{"formula": "amorphous Al0.61Mg0.17B0.14Si0.08Ox", "xc": "r2SCAN+rVV10", "remark": "a learned potential made the glass", "density [g/cm³]": 2.88}
{"formula": "MgSb2F12", "sg": "P-1", "xc": "r2SCAN+rVV10 and r2SCAN", "electron Frohlich coupling": 3.61, "electron polaron binding [meV]": 197, "electron polaron mass [m_e]": 1.7, "mean longitudinal polar phonon [meV]": 52}
{"formula": "AuCu3-type TmIn3(100)/cubic CaO(100)", "xc": "r2SCAN+rVV10", "remark": "this method failed a lab check: work of separation", "work of separation [J/m²]": 0.761}
{"formula": "tetragonal Cd1 Hg2 Mg1 S4", "sg": "I-42m", "xc": "r2SCAN and r2SCAN+rVV10", "remark": "signs depend on the cell's orientation", "Pockels coefficient (r41) [pm/V]": -9.29, "Pockels coefficient (r63) [pm/V]": -5.50}
{"formula": "monoclinic Cr1 Te2", "sg": "C2/m", "case": "spins parallel", "xc": "DFT (r2SCAN)", "net magnetic moment [μB per atom]": 0.85, "experiment": "Cr1 Te2 (P-3m1): saturation moment per atom 0.7 μB (magnetisation)"}
{"formula": "In(TeO3)F", "sg": "P21/c", "case": "neutral Te vacancy, Te-rich", "xc": "r2SCAN+rVV10", "change of net moment [μB]": 0.0}
{"formula": "rhombohedral Lu", "sg": "R-3m", "xc": "DFT (r2SCAN)", "plasma frequency [eV]": 3.04, "rms Fermi velocity [×10⁵ m/s]": 3.88, "resistivity times mean free path [×10⁻¹⁶ Ω m²]": 21.4, "lowest plasma frequency [eV]": 1.91, "highest plasma frequency [eV]": 3.46, "resistivity times mean free path along best axis [×10⁻¹⁶ Ω m²]": 16.7}
{"formula": "hexagonal Ag5 Se1", "sg": "P-62m", "xc": "DFT (r2SCAN)", "resistivity times mean free path along worst axis [×10⁻¹⁶ Ω m²]": 35.1}
{"formula": "amorphous silicon-nitrogen-oxygen (36.4 at.% Si, 18.2 at.% N and 45.5 at.% O)", "case": "interstitial carbon atom (C_i), mean over sites", "xc": "hybrid DFT (HSE06)", "remark": "this method failed its lab check in oxides; a learned potential made the glass; HSE06 spreads holes too much in silica", "effective correlation energy U (charge +1) [eV]": -0.60, "effective correlation energy U (charge -1) [eV]": 0.87}
{"formula": "orthorhombic Ni1 Pt14 Sb1", "sg": "Cmmm", "xc": "DFT (r2SCAN)", "sizes of spin moments (with spin-orbit coupling, Ni) [μB]": 0.94}
{"formula": "C12H12Cl4N2O2Pu", "sg": "P-1", "xc": "r2SCAN+rVV10", "electron density of states mass [m_e]": 18, "effective density of conduction states at 300 K [per cm³]": 1.8e+21, "distance to the next conduction band of its spin [eV]": 0.18, "distance to the conduction bottom of the other spin [eV]": 0.30, "hole mass [m_e]": 24, "hole density of states mass [m_e]": 10}
{"formula": "trigonal Ba1 Mg2 O8 P2", "sg": "P-3", "xc": "DFT (r2SCAN)", "gap slope with pressure [meV/GPa]": 41.6, "calculated gap slope with log volume [eV]": -3.06, "calculated least direct gap slope with log volume [eV]": -2.98, "hydrostatic bulk modulus [GPa]": 73.5}